When a P_S center (site 3 of 3) in TiSnS₂Se₂ in Cm (1 in 12) is calculated with r²SCAN, the N(E) within ~0.4 eV of E_F is 0.277 states/eV per atom.

When ZrPd12Al3 in P4/mmm is calculated with r²SCAN, the average Zr Bader charge is 1.82 e, the average Pd Bader charge is -0.57 e and the average Al Bader charge is 1.69 e.

When Cs2IrI2Cl4 in I4/mmm is calculated with r²SCAN+rVV10, the local magnetic moment on Ir is 0.45 μB and the local magnetic moment on I is 0.09 μB.

When Nb₁₂Ga₃Ge in Pmmm is calculated with r²SCAN, the imaginary part of the interband dielectric function at 3 eV is 23 and the imaginary part of the interband dielectric function at 5 eV is 9.9.

We ran r²SCAN+rVV10 on Cr₂SnSe₅ in C2/m and found that its ΔH_f is -0.66 eV per atom.

We ran r²SCAN on spinel ZnCr₂Se₄ and found that its hydrostatic pressure coefficient of the energy gap is -32.3 meV/GPa, its theoretical band gap volume deformation potential is 2.54 eV, its theoretical slope of the minimum direct gap vs. ln(V/V_0) is 3.00 eV, its logarithmic volume derivative of the magnetic moment is 0.45 and its B is 78.5 GPa. In the lab, it shows a bulk modulus of 74.2 GPa (powder, 300 K, synchrotron XRD in diamond anvil cell).

When CoMnCr4S8 in F-43m is calculated with r²SCAN, the distance to the convex hull is 1 meV atom⁻¹, the cohesive energy is 4.28 eV per atom and the mass per unit volume is 3.83 g/cc.

We ran r²SCAN+rVV10 with HSE06 band edges on a N_Te center in K₂Te in Fm3̄m and found that its unpaired electron number in the q = +2 state is 1, its unpaired electron number in the q = 0 state is 1 and its unpaired electron number in the q = -1 state is 0.00.